Computed values

| Crystal | Space group | Case | Theory | Remark | Calculated energy band gap [eV] | experimental value |
|---|---|---|---|---|---|---|
| Pb₃TiO₅ | P2₁ | - | DD-RSH-CAM with spin-orbit coupling | - | 4.01 | - |
| RbNi(SeO₄)₂ | R-3 | - | HSE | - | 2.26 | - |
| rhombohedral Sb2Se3 | R-3m | - | GW (G₀W₀@HSE06) | - | 0.42 | Sb2Se3 (Pnma): band gap = 1.18 eV (298 K) |
| Ba₂UCdO₆ | Fm-3m | - | DSH | - | 5.03 | - |
| Pb3Ti2O7 | I4/mmm | - | HSE | - | 2.65 | - |
| HfPtS2Se2 | Cm | - | HSE12s | - | 0.92 | - |
| Ca₂AgHgF₈ | P-1 | - | r²SCAN | - | 1.35 | - |
| Ti₃AuAl₂ | Cmmm | - | r²SCAN | - | 0.00 | - |
| TiCrB₃ | Cmcm | - | r²SCAN | - | 0.00 | - |
| Ca₂Bi₂O₅ | P-1 | - | HSE | - | 3.75 | - |
| Mo2C | Pnnm | - | HSE | - | 0.00 | Mo2C (phase not stated): band gap = 0 eV (a metal, no gap) |
| ytterbium oxyhydroxide (YbO(OH)) | Pnma | - | HSE | - | 5.06 | - |
| SrMnGe2O6 | C2/c | - | r2SCAN+U | - | 1.97 | band gap = 3.39 eV (powder, diffuse reflectance) |
| Mg₆ZnSe₃Te₄ | R3m | - | GGA-PBEsol | - | 1.61 | - |
| Nb2NiSeS4 | Cmcm | - | HSE | - | 0.00 | - |
| CoGeOSe | Pca2₁ | - | HSE | - | 1.96 | - |
| orthorhombic Ca₃AsN | - | - | GW (G₀W₀@r2SCAN) | - | 2.12 | - |
| Mg2Pt2In | Immm | - | r²SCAN | - | 0.00 | - |
| SmCoH6 | R-3m | - | HSE | 4f levels left out | 2.60 | - |
| Ca₄As₂S | I-42d | - | GW (G₀W₀@HSE06) | - | 2.97 | - |
| MnRhZn₂ | P4/mmm | - | PBEsol+DMFT | - | 0.00 | - |
| NbAu₂ | P6/mmm | (10-10)-oriented surface, 4.0 Å film | TASK | - | 0.00 | - |
| columbite-(Mn) (manganese niobate) | - | - | HSE | - | 3.64 | - |
| nickel rhodite (NiRh₂O₄) | I4₁/amd | - | HSE | - | 2.45 | - |
| ordered Mg₁.₅Zn₀.₅Cu | Cmmm | on the lattice of Mg3Au2Zn | MS-PBEl | - | 0.00 | - |
| Ag₂HfSe₃ | C2/m | - | SOGGA | - | 0.78 | - |
| KCuIF | P3m1 | - | HSE | - | 3.13 | - |
| Rb₃GdI₆ | C2 | - | HSE | - | 4.35 | - |
| Sr4Se3Te | I4/mmm | on the lattice of Ba4Se3Te | GGA-PBEsol | - | 2.18 | - |
| chalcopyrite BeSnAs₂ | - | - | DD-RSH-CAM with spin-orbit coupling | - | 1.20 | - |
| KH₂N | Cm | - | HSE | - | 3.35 | - |
| InCrI₆ | C2 | - | HSE | - | 2.08 | - |